Formula & Symmetry & Theory & V(300 K) [Å^3/atom] & Mass density at 300 K [g cm⁻³] & Static bulk modulus [GPa] & Bulk modulus at 0 K [GPa] & Bulk modulus at 300 K [GPa] & Isobaric heat capacity at 300 K [J/(mol K)] & measured \\
\hline
stannite Cu2CdSiTe4 & I-42m & r2SCAN+rVV10 & 27.80 & 5.81 & 57 & 56 & 55 & 191.2 & density = 5.8811 g/cm³ (tetragonal, calculated from X-ray cell) \\
ordered Ga$_{0.5}$Al$_{0.5}$P & R3m, #160 & r²SCAN & 20.56 & 3.20 & 89 & 88 & 87 & 42.4 & - \\
rhombohedral YOF & R-3m & r²SCAN & 13.30 & 5.16 & 146 & 142 & 138 & 63.3 & volume = 13.10 Å³/atom (diffraction), density = 5.23 g/cm³ (rhombohedral, powder, X-ray density, X-ray diffraction) \\
olivine-type CaMgGeO$_{4}$ & - & r²SCAN & 12.96 & 3.68 & 104 & 100 & 98 & 133.0 & - \\
Cu2In2O5 & Pna21 & r²SCAN & 12.02 & 6.70 & 144 & 142 & 141 & 180.9 & volume = 11.85 Å³/atom (diffraction) \\
SrCaSn & Pnma, #62 & r²SCAN & 35.52 & 3.84 & 32 & 32 & 30 & 74.1 & volume = 35.12 Å³/atom (diffraction) \\
stannite Cu$_{2}$HgGeS$_{4}$ & I$\bar{4}$2m, #121 & r²SCAN & 20.12 & 5.45 & 77 & 75 & 73 & 184.8 & volume = 19.84 Å³/atom (diffraction), density = 5.5339 g/cm³ (low-temperature tetragonal, calculated from X-ray cell) \\
TaAs & I41md & r²SCAN & 17.45 & 12.17 & 186 & 184 & 182 & 47.0 & - \\
BaSrTa$_{2}$O$_{7}$ & Immm, #71 & r²SCAN & 14.60 & 7.23 & 122 & 118 & 115 & 222 & volume = 14.35 Å³/atom (diffraction) \\
MgHgZn$_{2}$Se$_{4}$ & I$\bar{4}$2m, #121 & r2SCAN+rVV10 & 24.97 & 5.58 & 59 & 58 & 58 & 189.6 & - \\
β1-Cu$_{3}$Al & - & r²SCAN & 12.28 & 7.36 & 151 & 147 & 141 & 96.4 & Cu3Al (phase not stated): heat capacity = 96.4 J/(mol K) (298 K) \\
In4Sb3As & P-43m & r2SCAN+rVV10 & 33.15 & 5.63 & 49 & 48 & 48 & 192.8 & - \\